Within r²SCAN + SOC, holes in ZrRh3B in Pm-3m (remark: The undoped crystal's own electrons and holes change the coefficient by 10 μV/K or more up to 10²⁰ per cm³ at 300 K, up to 10²⁰ at 600 K and up to 10²¹ at 900 K, and the second set's often at heavier doping and lower temperature too. Those values, of which some even have their sign reversed, hang on the overlap, and on giving electrons and holes the same relaxation time. r2SCAN can close a real gap. HSE06 gives these bands no gap) is found to have a Seebeck coefficient α for a doping density of 1e+18/cm³ at room temperature of -11 μV/K, a Seebeck coefficient α for a doping density of 1e+19/cm³ at room temperature of -10 μV/K, a Seebeck coefficient α for a doping density of 1e+20/cm³ at room temperature of 6 μV/K and a Seebeck coefficient α for a doping density of 1e+21/cm³ at room temperature of 69 μV/K. orthorhombic C$_2$N$_2$O$_3$ in Pnma was studied in PBEsol+D3(BJ) (remark: doubtful: it includes the strain energy of another functional's geometry), where its formation energy per atom equals 0.45 eV/atom. Within DFT (r2SCAN), Cu4HfS4 in I-42m is found to have a calculated lowest direct bandgap of 1.97 eV and a calculated band gap with SOC of 1.89 eV. Within DFT (r2SCAN), monoclinic CaF$_8$In$_2$ in C2/m is found to have a calculated energy band gap of 5.46 eV. Within hybrid DFT (HSE06), tetragonal IrTi is found to have a volume of 14.7 Å^3/atom. Experimentally, IrTi (P4/mmm) has a volume of 15.21 Å³/atom (diffraction). Within r²SCAN+SOC, monoclinic As$_2$La$_3$Se in C2/m is found to have a volume of 29.3 Å^3/atom. Within DFT (r2SCAN), the (110) surface of Sc2HfPd3Ge3 in Amm2 (7.3 Å film) is found to have a ⟨d$_{NN}$⟩ of 2.567 Å, a film thickness measured between the outermost atomic centers of 7.097 Å and a shortest interatomic contact of 2.414 Å. monoclinic Cr$_2$Ni$_3$Rh$_4$ in C2/m was studied in DFT (r2SCAN), where its ρλ figure of merit along the worst transport axis equals 12.4 ×10⁻¹⁶ Ω m² and its degree of transport spin polarisation equals 33 %. CsCrOsO<sub>6</sub> in P312, trigonal was studied in DFT (r2SCAN), where its magnitude of e²qQ/h at the Cr site equals 1.52 MHz, its highest zero-field quadrupole resonance frequency of the Cr nuclei equals 0.826 MHz, its oxygen electric field gradient (V$_{zz}$) equals 3.85 ×10²¹ V/m², its O-site field-gradient asymmetry parameter equals 0.30, its magnitude of e²qQ/h at the O site equals 2.39 MHz and its highest zero-field quadrupole resonance frequency of the O nuclei equals 0.703 MHz. Within hybrid DFT (HSE06), CoV2F9 in C2 is found to have a calculated energy band gap of 0.00 eV. Within DFT (r2SCAN), rhombohedral F$_6$HfHg in R$\bar{3}$ is found to have a volume of 16.3 Å^3/atom. monoclinic Mo$_2$O$_6$Sn in P2$_1$ was studied in DFT (r2SCAN), where its volume equals 11.5 Å^3/atom. Within DFT (r2SCAN), orthorhombic CuSc$_2$ in Cmcm is found to have a volume-normalized absorption cross section of a small nanosphere in water (400–700 nm) of 24 μm²/μm³ and a volume-normalized absorption cross section of a small nanosphere in water (700–1350 nm) of 7.2 μm²/μm³. L12 Co$_3$Ti in Pm$\bar{3}$m (-1.5% uniaxial strain along [111]) was studied in DFT (PBEsol), where its ⟨d$_{NN}$⟩ equals 2.480 Å and its minimum first-shell distance around Ti equals 2.480 Å. Mg2PuOsO8 in Cmmm was studied in DFT (r2SCAN), where its effective mass of electrons equals 2.80 m₀. Within DFT (PBEsol), A15 Mo3Al in Pm-3n is found to have a lowest optical phonon frequency at Γ (imaginary shown as negative) of 161.4 1/cm. Within r²SCAN+U, Co$_2$F$_6$Hg$_2$S pyrochlore is found to have an energy above the convex hull of 0.0 meV per atom, a ρ$_{calc}$ of 6.98 g/cm^3 and a formation enthalpy with spin-orbit coupling of -1.829 eV/atom. Within r²SCAN + SOC, orthorhombic Au$_2$O$_3$ in Fdd2 (remark: The undoped crystal's own electrons and holes change the coefficient by 10 μV/K or more up to 10¹⁸ per cm³ at 900 K, and the second set's often at heavier doping and lower temperature too. Those values hang on the gap, and on giving electrons and holes the same relaxation time. r2SCAN usually makes a gap too narrow. HSE06 gives these bands a gap of 2.47 eV) is found to have a S$_a$ (undoped, 900 K) of -501 μV/K, a thermopower S (undoped, b direction, 900 K) of -311 μV/K and a Seebeck tensor component S$_{cc}$ at 900 K without doping of -585 μV/K. Within DFT (r2SCAN), Sn5SSe3Te in R3m is found to have a volume of 28.2 Å^3/atom. Within DFT (r2SCAN), CaMnIrP2 in I-4m2 is found to have a Ca 3d partial density of states at the Fermi level per eV per Ca atom of 0.14, a Mn 3d partial density of states at the Fermi level per eV per Mn atom of 0.39, an Ir 5d partial density of states at the Fermi level per eV per Ir atom of 0.47 and a P 3p partial density of states at the Fermi level per eV per P atom of 0.16. hexagonal C$_2$CrTi in P6$_3$/mmc was studied in DFT (r2SCAN), where its magnetization M equals 0.00 μB per atom. Within DD-RSH-CAM, a missing P atom (v$_{\mathrm{P}}$) in GaP (remark: further charges may be stable) is found to have a 0–0 transition energy for hole capture starting from charge state 0 of 1.35 eV, a lattice reorganization energy λ (h⁺ capture, initial q = 0) of 0.36 eV, a ⟨ħω⟩ (h⁺ capture, initial q = 0) of 20 meV, a Huang–Rhys factor (lower bound) for hole capture in the 0 charge state of 17.8, a classical hole capture barrier (q = 0) of 0.67 eV and a peak emission energy E$_{em}$ for hole capture at charge 0 (if radiative) of 0.99 eV. Within r²SCAN+rVV10 with HSE06 band edges, P-3m1 MgI2(0001) on R-3m YOF(0001) is found to have a valence band offset ΔE$_v$ (positive if lower in YOF) of 0.625 eV and a conduction band offset ΔE$_c$ (positive if lower in YOF) of -1.90 eV. Within r²SCAN+rVV10 with HSE06 band edges, a missing Sb atom (v$_{\mathrm{Sb}}$) in AlSb (remark: further charges may be stable) is found to have an unpaired-electron count n$_{unp}$ at a net charge of +1 of 0.00, an unpaired-electron count n$_{unp}$ at a net charge of 0 of 1, an unpaired-electron count n$_{unp}$ at a net charge of -1 of 0.00, an unpaired-electron count n$_{unp}$ at a net charge of -2 of 1 and an unpaired-electron count n$_{unp}$ at a net charge of -3 of 0.00.